formula, symmetry, functional, result, lab value
Sc5HfAu6 intermetallic, Immm, r2SCAN, unscreened Drude plasma frequency ħω_p 4.29 eV; lowest principal unscreened plasma frequency 3.46 eV; lowest plasmon energy 12.16 eV; plasmonic quality factor −ε1/ε2 at 633 nm 0.27; solar absorptance αs (opaque) 44 %; visible transmittance T_vis at a film thickness of 10 nm 53 %, -
Sr2Ca2Zn, I4/mmm, r2SCAN, unscreened Drude plasma frequency ħω_p 3.57 eV; lowest principal unscreened plasma frequency 3.45 eV; lowest plasmon energy 8.76 eV; plasmonic quality factor −ε1/ε2 at 633 nm 1.9; solar absorptance αs (opaque) 30 %; visible transmittance T_vis at a film thickness of 10 nm 64 %, -
FeNi3, Pmmm, r2SCAN, unscreened Drude plasma frequency ħω_p 6.68 eV; lowest principal unscreened plasma frequency 6.19 eV; lowest plasmon energy 11.64 eV; plasmonic quality factor −ε1/ε2 at 633 nm 0.27; solar absorptance αs (opaque) 32 %; visible transmittance T_vis at a film thickness of 10 nm 16 %, -
lanthanum selenide (La5Se7), C2/m, r²SCAN+rVV10, unscreened Drude plasma frequency ħω_p 1.76 eV; lowest principal unscreened plasma frequency 0.85 eV; lowest plasmon energy 0.95 eV; interband threshold energy Eib 1.89 eV; extent of the optically clear region above the plasmon energy 0.94 eV; solar absorptance αs (opaque) 77 %, -
LaMg2Cu, Cmcm, r2SCAN, unscreened Drude plasma frequency ħω_p 3.40 eV; lowest principal unscreened plasma frequency 3.09 eV; lowest plasmon energy 11.37 eV; plasmonic quality factor −ε1/ε2 at 633 nm 0.55; solar absorptance αs (opaque) 35 %; visible transmittance T_vis at a film thickness of 10 nm 23 %, -
Fe2NiPt intermetallic, Pmmm, r2SCAN, unscreened Drude plasma frequency ħω_p 6.38 eV; lowest principal unscreened plasma frequency 6.31 eV; plasmonic quality factor −ε1/ε2 at 633 nm 0.03; solar absorptance αs (opaque) 36 %; visible transmittance T_vis at a film thickness of 10 nm 15 %; hyperbolic spectral bandwidth Δ(ħω) 0.00 eV, -
Lu2Cu2In intermetallic, P4/mbm, r2SCAN, unscreened Drude plasma frequency ħω_p 4.53 eV; lowest principal unscreened plasma frequency 3.71 eV; lowest plasmon energy 14.18 eV; plasmonic quality factor −ε1/ε2 at 633 nm 0.22; solar absorptance αs (opaque) 38 %; visible transmittance T_vis at a film thickness of 10 nm 32 %, -
ErAg2In intermetallic, Fm-3m, r2SCAN, unscreened Drude plasma frequency ħω_p 5.04 eV; lowest plasmon energy 11.95 eV; plasmonic quality factor −ε1/ε2 at 633 nm 0.01; solar absorptance αs (opaque) 42 %; visible transmittance T_vis at a film thickness of 10 nm 23 %; mean interband ε″ (800–2500 nm) 19, -
NiRhGa2, P4/mmm, r2SCAN, unscreened Drude plasma frequency ħω_p 6.36 eV; lowest principal unscreened plasma frequency 5.18 eV; lowest plasmon energy 17.93 eV; solar absorptance αs (opaque) 42 %; visible transmittance T_vis at a film thickness of 10 nm 30 %; hyperbolic spectral bandwidth Δ(ħω) 0.00 eV, -
CaMgIn intermetallic, I4/mmm, r2SCAN, unscreened Drude plasma frequency ħω_p 4.34 eV; lowest principal unscreened plasma frequency 3.72 eV; lowest plasmon energy 10.89 eV; plasmonic quality factor −ε1/ε2 at 633 nm 0.50; solar absorptance αs (opaque) 36 %; visible transmittance T_vis at a film thickness of 10 nm 31 %, -
SrAg5Ga7 intermetallic, Imm2, r2SCAN, unscreened Drude plasma frequency ħω_p 4.64 eV; lowest principal unscreened plasma frequency 4.35 eV; lowest plasmon energy 11.88 eV; plasmonic quality factor −ε1/ε2 at 633 nm 0.70; solar absorptance αs (opaque) 26 %; visible transmittance T_vis at a film thickness of 10 nm 17 %, -
TaPdAl intermetallic, I4mm, r2SCAN, unscreened Drude plasma frequency ħω_p 4.13 eV; lowest principal unscreened plasma frequency 3.72 eV; lowest plasmon energy 17.86 eV; interband threshold energy Eib 0.44 eV; solar absorptance αs (opaque) 45 %; visible transmittance T_vis at a film thickness of 10 nm 21 %, -
Sr3Cu4Sn4, I-43m, r2SCAN, unscreened Drude plasma frequency ħω_p 3.63 eV; lowest plasmon energy 12.32 eV; plasmonic quality factor −ε1/ε2 at 633 nm 0.27; solar absorptance αs (opaque) 40 %; visible transmittance T_vis at a film thickness of 10 nm 31 %; mean interband ε″ (800–2500 nm) 33, -
Ca2MgAuN, P4/mmm, r2SCAN, unscreened Drude plasma frequency ħω_p 4.01 eV; lowest principal unscreened plasma frequency 3.44 eV; lowest plasmon energy 1.88 eV; extent of the optically clear region above the plasmon energy 0.00 eV; solar absorptance αs (opaque) 47 %; visible transmittance T_vis at a film thickness of 10 nm 71 %, -
ScRhIn intermetallic, Cmcm, r2SCAN, unscreened Drude plasma frequency ħω_p 3.92 eV; lowest principal unscreened plasma frequency 3.63 eV; lowest plasmon energy 12.23 eV; plasmonic quality factor −ε1/ε2 at 633 nm 0.10; solar absorptance αs (opaque) 44 %; visible transmittance T_vis at a film thickness of 10 nm 28 %, -
SrMgAu2Zn2 intermetallic, P-3m1, r2SCAN, unscreened Drude plasma frequency ħω_p 6.05 eV; lowest principal unscreened plasma frequency 3.91 eV; lowest plasmon energy 8.24 eV; plasmonic quality factor −ε1/ε2 at 633 nm 0.67; solar absorptance αs (opaque) 33 %; visible transmittance T_vis at a film thickness of 10 nm 38 %, -
ScNiRu2Ga4 intermetallic, R-3m, r2SCAN, unscreened Drude plasma frequency ħω_p 3.31 eV; lowest principal unscreened plasma frequency 2.47 eV; lowest plasmon energy 18.05 eV; plasmonic quality factor −ε1/ε2 at 633 nm 0.09; solar absorptance αs (opaque) 41 %; visible transmittance T_vis at a film thickness of 10 nm 21 %, -
1T-NbSe2, -, r²SCAN+rVV10, unscreened Drude plasma frequency ħω_p 4.15 eV; lowest principal unscreened plasma frequency 2.45 eV; lowest plasmon energy 20.72 eV; solar absorptance αs (opaque) 55 %; hyperbolic spectral bandwidth Δ(ħω) 0.02 eV, "NbSe2 (P63/mmc): plasma energy 1.21 eV (along c, conductivity sum rule to 8)"
calcium chromium iron carbide (CaCrFeC2), I-4m2, r2SCAN, unscreened Drude plasma frequency ħω_p 3.03 eV; lowest principal unscreened plasma frequency 1.51 eV; lowest plasmon energy 11.98 eV; solar absorptance αs (opaque) 56 %; visible transmittance T_vis at a film thickness of 10 nm 42 %; hyperbolic spectral bandwidth Δ(ħω) 0.00 eV, -
ZrAgIn, P63/mmc, r2SCAN, unscreened Drude plasma frequency ħω_p 4.47 eV; lowest principal unscreened plasma frequency 2.76 eV; lowest plasmon energy 13.22 eV; plasmonic quality factor −ε1/ε2 at 633 nm 0.15; solar absorptance αs (opaque) 45 %; visible transmittance T_vis at a film thickness of 10 nm 31 %, -
Mg8Rh2Ag, C2/m, r2SCAN, unscreened Drude plasma frequency ħω_p 4.98 eV; lowest principal unscreened plasma frequency 4.75 eV; lowest plasmon energy 11.67 eV; plasmonic quality factor −ε1/ε2 at 633 nm 0.35; solar absorptance αs (opaque) 32 %; visible transmittance T_vis at a film thickness of 10 nm 24 %, -
Li6AuCd5 intermetallic, Immm, r2SCAN, unscreened Drude plasma frequency ħω_p 7.16 eV; lowest principal unscreened plasma frequency 7.02 eV; lowest plasmon energy 8.46 eV; plasmonic quality factor −ε1/ε2 at 633 nm 1.7; solar absorptance αs (opaque) 16 %; visible transmittance T_vis at a film thickness of 10 nm 27 %, -
CaTiRh, P4/nmm, r2SCAN, unscreened Drude plasma frequency ħω_p 2.87 eV; lowest principal unscreened plasma frequency 1.80 eV; lowest plasmon energy 11.23 eV; plasmonic quality factor −ε1/ε2 at 633 nm 0.09; solar absorptance αs (opaque) 50 %; visible transmittance T_vis at a film thickness of 10 nm 37 %, -
CaNi5Zn7 intermetallic, Imm2, r2SCAN, unscreened Drude plasma frequency ħω_p 4.48 eV; lowest principal unscreened plasma frequency 3.00 eV; lowest plasmon energy 12.83 eV; plasmonic quality factor −ε1/ε2 at 633 nm 0.42; solar absorptance αs (opaque) 34 %; visible transmittance T_vis at a film thickness of 10 nm 27 %, -